- ferroselite (iron diselenide): Boltzmann equation in r2SCAN share of the lattice thermal conductivity that is tunnelling between modes at 300 K by the Boltzmann equation in r2SCAN 0.28 %, ratio of the best direction's lattice thermal conductivity to the worst's at 300 K by the Boltzmann equation in r2SCAN 1.17, lattice thermal conductivity in its worst direction at 300 K by the Boltzmann equation in r2SCAN 25.30 W/(m K), mean width of the phonons, as a share of their frequency, at 300 K by the Boltzmann equation in r2SCAN 0.23 %, mean lattice thermal conductivity in r2SCAN at 300 K 27.54 W/(m K) [experiment: thermal conductivity 7.96 W/(m K) (polycrystal, 99.7% dense, 300 K, less the electrons' part, laser flash)]
- zincblende beryllium polonide: Boltzmann equation in r2SCAN share of the lattice thermal conductivity that is tunnelling between modes at 300 K by the Boltzmann equation in r2SCAN 0.26 %, ratio of the best direction's lattice thermal conductivity to the worst's at 300 K by the Boltzmann equation in r2SCAN 1.00, lattice thermal conductivity in its worst direction at 300 K by the Boltzmann equation in r2SCAN 48.78 W/(m K), mean width of the phonons, as a share of their frequency, at 300 K by the Boltzmann equation in r2SCAN 0.62 %, mean lattice thermal conductivity in r2SCAN at 300 K 48.8 W/(m K)
- GeSb2Te4 (GST124) [R3m]: Boltzmann equation in r2SCAN+D4 share of the lattice thermal conductivity that is tunnelling between modes at 300 K by the Boltzmann equation in r2SCAN 11.17 %, mean lattice thermal conductivity at 300 K by the Boltzmann equation in r2SCAN 1.34 W/(m K), mean width of the phonons, as a share of their frequency, in r2SCAN with dispersion forces at 300 K 3.0 %, lattice thermal conductivity in r2SCAN with dispersion forces at 300 K in the worst direction 0.456 W/(m K), ratio of the best direction's lattice thermal conductivity to the worst's at 300 K by the Boltzmann equation in r2SCAN 3.91 [experiment: GeSb2Te4 (alloy, R-3m): thermal conductivity 1.4 W/(m K) (in the basal plane, 300 K, less the electrons' part, total conductivity less Wiedemann-Franz electronic part)]